{"compound": "Ho1 Na1 Se2", "space_group": "R-3m", "system": "at 600 K", "method": "r2SCAN+rVV10", "a-axis lattice thermal conductivity [W/(m·K)]": 2.3, "lattice thermal conductivity along [010] [W/(m·K)]": 2.3, "lattice thermal conductivity along the c axis [W/(m·K)]": 0.84}
{"compound": "Cd1 Ge5 Se4 Te2", "space_group": "Pmm2", "method": "GGA-PBEsol", "atomic volume [Å3/atom]": 23.1}
{"compound": "F2 O3 Te2", "space_group": "P-1", "system": "vacant F site (Va_F), site 2i at 0.39 0.8 0.52, in the growth that favours it most", "method": "r2SCAN+rVV10 with HSE06 band edges", "remark": "further charges may be stable", "ΔHf (EF = E_VBM + Eg/2) [eV]": 0.72}
{"compound": "BaAu6Ga2Ge2", "space_group": "P-1", "method": "r²SCAN", "N_5d(EF) of Ba in states/(eV·Ba atom)": 0.48, "N_5d(EF) of Au in states/(eV·Au atom)": 0.078, "N_4s(EF) of Ga in states/(eV·Ga atom)": 0.078, "N_4p(EF) of Ga in states/(eV·Ga atom)": 0.30, "N_4s(EF) of Ge in states/(eV·Ge atom)": 0.078, "N_4p(EF) of Ge in states/(eV·Ge atom)": 0.40}
{"compound": "Al5C3N", "space_group": "P63/mmc", "system": "Ni on Al's site, site 4f at 1/3 2/3 0.05", "method": "r2SCAN with HSE06 band edges", "no. of unpaired electrons for defect charge +1": 2, "no. of unpaired electrons for defect charge 0": 3, "no. of unpaired electrons for defect charge -1": 2, "no. of unpaired electrons for defect charge -2": 1, "no. of unpaired electrons for defect charge -3": 0.00}
{"compound": "shcherbinaite (vanadium pentoxide)", "method": "r²SCAN", "ΔHf [eV per atom]": -2.48, "measured": "formation enthalpy -1551 kJ/mol (powder, 298 K, standard enthalpy quoted from the CRC Handbook)"}
{"compound": "VMoNi2", "space_group": "P4/mmm", "method": "r²SCAN", "atomic volume [Å3/atom]": 12.2}
{"compound": "WNi7", "space_group": "P-6m2", "system": "+3% uniaxial strain along [1-100], other dimensions held", "method": "EAM (force field)", "energy relative to the unstrained structure [meV per atom]": 6.642, "tension-positive uniaxial stress [GPa]": 5.856}
{"compound": "Nb1 Si6 Ta2", "space_group": "C222", "method": "TPSS", "near-Fermi-level density of states (DOS, window half-width ≈ 0.2 eV) [states/eV per atom]": 0.344}
{"compound": "Co5Sn7", "space_group": "I4mm", "system": "Ru substituting for Co (9-fold site), 1 in 15", "method": "r2SCAN+rVV10", "near-Fermi-level density of states (DOS, window half-width ≈ 0.4 eV) [states/eV per atom]": 0.578}
{"compound": "Pb2 Sn1 Sr1 Te4", "space_group": "P4/mmm", "method": "HSE", "atomic volume [Å3/atom]": 34.8}
{"compound": "Ca1 Fe1 Hf1 Mn1 O6", "space_group": "P2_1", "method": "HSE", "calculated bandgap energy [eV]": 2.25}
{"compound": "ordered Sn0.125Ge0.875Se", "space_group": "Cm", "method": "TASK", "remark": "doubtful", "harmonic average of the effective mass of holes over crystal directions [mₑ]": 0.510}
{"compound": "BaAgGa6", "space_group": "P4/mmm", "method": "GGA-PBEsol", "elastic stiffness constant C33 [GPa]": 115.7, "elastic stiffness constant C44 [GPa]": 36.37, "Poisson's ratio from the Hill-averaged bulk and shear moduli": 0.300, "longitudinal sound velocity vl (polycrystalline) [km/s]": 3.861, "S-wave velocity of the polycrystalline material [km/s]": 2.065, "θD^el [K]": 251.0}
{"compound": "C18H18N2O8", "space_group": "P-1", "method": "r2SCAN+rVV10", "energy above the convex hull [meV per atom]": 178, "cohesive energy per atom [eV per atom]": 5.05, "density [g cm⁻³]": 1.61}
{"compound": "RbZnBe3F9", "space_group": "P-6c2", "system": "Tb on Zn's site, in the growth that favours it most", "method": "r2SCAN with HSE06 band edges", "ΔHf (EF = E_VBM + Eg/2) [eV]": 0.26}
{"compound": "Lu6 O12 W1", "space_group": "R-3", "method": "r²SCAN", "slope of the VB edge energy vs. temperature at room temperature in a fixed cell [meV/K]": 0.66, "fixed-lattice zero-point renormalisation of the valence band edge [meV]": 321, "phonon-induced shift of the valence band top at room temperature in a fixed cell [meV]": 450}
{"compound": "ordered AgGaSe0.5S1.5", "space_group": "C2", "system": "holes", "method": "HSE06+SOC", "maximum power factor per unit relaxation time (PF/τ) for Seebeck magnitudes ≥ 100 μV/K at room temperature [×10¹⁰ W/(m K² s)]": 12}
{"compound": "F6 K1 Mn1 Rb2", "space_group": "I4/m", "method": "r2SCAN+U", "valence band effective density of states Nv at room temperature [cm⁻³]": 1e+21, "energy separation to the next valence band of the same spin [eV]": 1.76, "ΔE to VB top of opposite spin [eV]": 2.24}
{"compound": "TaMo2C", "space_group": "P63/mmc", "system": "(11-20) surface, 7.5 Å film", "method": "r²SCAN", "workfunction [eV]": 3.88}
{"compound": "TiCo2Al2", "space_group": "I4/mmm", "method": "r²SCAN", "remark": "doubtful", "lowest optical-branch frequency at the BZ center (negative for an imaginary mode) [cm^-1]": -157.2}
{"compound": "In1 Nb1", "space_group": "R-3m", "method": "PBEsol+DMFT", "calculated bandgap energy [eV]": 0.00}
{"compound": "Nb2CoIr5", "space_group": "Amm2", "method": "r²SCAN", "ρλ along the worst axis [×10⁻¹⁶ Ω m²]": 26.6}
{"compound": "Nb1 O4 Ti1(110) slab", "space_group": "I4_1md", "system": "9.4 Å film", "method": "r²SCAN", "surface energy σ [J/m2]": 0.88}
{"compound": "RhPt2Ga2", "space_group": "Cmmm", "method": "PET-OMat-S (machine-learned potential)", "ΔHf [eV per atom]": -0.52}
{"compound": "Gd5Y3O12", "space_group": "I212121", "method": "r²SCAN", "root mean square displacement (RMSD) of Gd along the crystallographic a axis at 298 K [Å]": 0.063, "square root of the b-axis mean-square displacement of Gd at 298 K [Å]": 0.063, "r.m.s. amplitude of thermal vibration of Gd along the c-axis at T = 298 K [Å]": 0.063, "root mean square displacement (RMSD) of Y along the crystallographic a axis at 298 K [Å]": 0.065, "square root of the b-axis mean-square displacement of Y at 298 K [Å]": 0.065, "r.m.s. amplitude of thermal vibration of Y along the c-axis at T = 298 K [Å]": 0.065}
{"compound": "R-3m SrCN2(01-12) on Pnma YScO3(100)", "method": "r2SCAN+rVV10", "work of separation [J/m2]": 1.26, "minimum distance across the interface d_min [Å]": 2.37, "interface dipole potential [eV]": -0.48}
{"compound": "Cu4 Ge4 Zr3", "space_group": "Immm", "method": "r²SCAN", "density [g cm⁻³]": 7.87, "formation energy with respect to competing phases [meV per atom]": 11, "cohesive energy per atom [eV per atom]": 4.90, "density of states at the Fermi level [per eV per atom]": 0.44}
{"compound": "Y5As4P", "space_group": "I4/m", "method": "r²SCAN", "ħω_p [eV]": 1.73, "RMS Fermi velocity [×10⁵ m/s]": 6.09, "interconnect figure of merit ρλ [×10⁻¹⁶ Ω m²]": 102, "ωp,min [eV]": 1.72, "max. plasma freq. [eV]": 1.73, "electrical resistivity times electron mean free path (ρ·λ) for transport along the best axis [×10⁻¹⁶ Ω m²]": 101}
{"compound": "Ac2 Cu1 O4", "space_group": "I4/mmm", "method": "HSE", "max. abs. magnetic moment per Cu atom (within atomic spheres) [μ_B]": 0.65}
{"compound": "Al1 Li1 Mn1 O4", "space_group": "Imma", "method": "r2SCAN+U", "Mn 3d electron count per atom (filled states)": 4.8, "occupied Mn 3d band center relative to the valence band maximum [eV]": -3.48, "Al 3p electron count per atom (filled states)": 0.6, "occupied Al 3p band center relative to the valence band maximum [eV]": -3.49, "O 2p electron count per atom (filled states)": 5.1, "occupied O 2p band center relative to the valence band maximum [eV]": -2.32}
{"compound": "platinum(II) sulfide", "space_group": "P4_2/m", "method": "r2SCAN shifted to the HSE06 gap", "n⊥c (λ = 589 nm)": 4.22, "c-axis refractive index at 589 nm": 4.64}